We ran r2SCAN+D4 on monoclinic HAsO2 in #4 and found that its volume is 12.3 Å³/atom. Experimentally, CaS (Fm-3m) has a volume of 23.03 Å³/atom (diffraction). We ran DFT (PBEsol) on oldhamite (CaS) and found that its volume is 22.4 Å³/atom. When GdIr2Be2 in I4/mmm is calculated with DFT (r2SCAN), the volume is 15.3 Å³/atom. We ran DFT (PBE) on monoclinic PtPd2NiSi4 in #6 and found that its volume is 14.4 Å³/atom. When trigonal CuBS2 in #156 is calculated with r2SCAN+rVV10, the volume is 14.3 Å³/atom. When BaMg2P2 in P-3m1 is calculated with r2SCAN+rVV10, the volume is 24.9 Å³/atom. We ran DFT (r2SCAN) on trigonal LiBaCu2Sb2 in #164 and found that its volume is 22.9 Å³/atom. In experiments on ScPd2Sn (Fm-3m), the volume is 17.19 Å³/atom (diffraction). We ran DFT (PBEsol) on Heusler ScPd2Sn in Fm-3m and found that its volume is 17.1 Å³/atom. In the lab, unstrained Li2CaGeO4 (I-42m) shows a volume of 10.89 Å³/atom (diffraction). When tetragonal Li2CaGeO4 in #121 (under biaxial strain of +3% in the (001) plane) is calculated with DFT (PBE), the volume is 11.6 Å³/atom. We ran DFT (PBE) on tetragonal Ti5PdSb2 in #140 and found that its volume is 18.0 Å³/atom. Experiment gives unstrained AlH3 (Pnnm) a volume of 9.52 Å³/atom (293 K, diffraction). When alpha-AlH3 (under biaxial strain of +2% in the (10-10) plane) is calculated with DFT (PBE), the volume is 9.3 Å³/atom. When hexagonal RuMo3N4 in #187 is calculated with DFT (r2SCAN), the volume is 10.1 Å³/atom. As measured, LaMnO3 (Pnma) has a volume of 12.24 Å³/atom (diffraction). We ran r2SCAN+U on LaMnO3 in Imma and found that its volume is 12.1 Å³/atom. Measurements on CuAlS2 (I-42d) find a volume of 18.57 Å³/atom (diffraction). When chalcopyrite CuAlS2 is calculated with DFT (PBEsol), the volume is 18.1 Å³/atom. In the lab, LiZnP (F-43m) shows a volume of 16.08 Å³/atom (diffraction). We ran DFT (r2SCAN) on LiZnP in P63mc and found that its volume is 15.0 Å³/atom. Experimentally, TiH2 (I4/mmm) has a volume of 7.25 Å³/atom (diffraction). We ran DFT (PBEsol) on tetragonal TiH2 and found that its volume is 7.0 Å³/atom. When tetragonal Ta4VRu3 in #123 is calculated with r2SCAN+rVV10, the volume is 15.4 Å³/atom. When triclinic Cu7Mn2O8 in #2 is calculated with DFT (r2SCAN), the volume is 12.7 Å³/atom. When cubic Tl3SnS4 in #217 is calculated with DFT (r2SCAN), the volume is 26.5 Å³/atom. We ran EAM (force field) on tetragonal CuAl3 in #139 and found that its volume is 15.6 Å³/atom. In the lab, unstrained Pt (Fm-3m) shows a volume of 15.09 Å³/atom (diffraction). We ran GFN1-xTB (tight binding) on face-centered cubic Pt (uniaxial strain ∥ [110]: +4.5%) and found that its volume is 17.2 Å³/atom. In experiments on unstrained Na2O (Fm-3m), the volume is 14.25 Å³/atom (diffraction). We ran DFT (PBEsol) on Na2O in Fm-3m (-2% uniaxial strain along [001]) and found that its volume is 14.0 Å³/atom. As measured, Ru2B3 (P63/mmc) has a volume of 9.36 Å³/atom (diffraction). We ran DFT (r2SCAN) on rhombohedral Ru2B3 in #166 and found that its volume is 9.4 Å³/atom. We ran MACE-MPA-0+D3(BJ) (machine-learned potential) on tetragonal ordered Hf0.25Zr0.25Ti0.5O2 in #119 and found that its volume is 12.4 Å³/atom. In the lab, C (Fd-3m) at ambient pressure shows a volume of 5.67 Å³/atom (293 K, diffraction). We ran DFT-LDA on rhombohedral C in #166 (at 3 GPa) and found that its volume is 8.3 Å³/atom. We ran DFT (PBEsol) on SrAg3 in Pm-3m and found that its volume is 22.0 Å³/atom. Experimentally, SrSe (Fm-3m) has a volume of 30.23 Å³/atom (diffraction). When rock-salt SrSe in #225 is calculated with SCAN, the volume is 30.8 Å³/atom. Measurements on FeS2 (Pnnm) at ambient pressure find a volume of 13.61 Å³/atom (diffraction). We ran DFT (PBEsol) on orthorhombic FeS2 (at 5 GPa) and found that its volume is 12.7 Å³/atom. We ran DFT (r2SCAN) on WSbO5F in Cc and found that its volume is 17.1 Å³/atom. We ran DFT (r2SCAN) on orthorhombic La2SnO2S3 in #62 and found that its volume is 20.8 Å³/atom. We ran DFT (PBE) on Sc3Ga2AlN6 in Cm (at 16 GPa) and found that its volume is 11.4 Å³/atom. When tetragonal CaLaH5 in #123 is calculated with r2SCANh, the volume is 12.3 Å³/atom.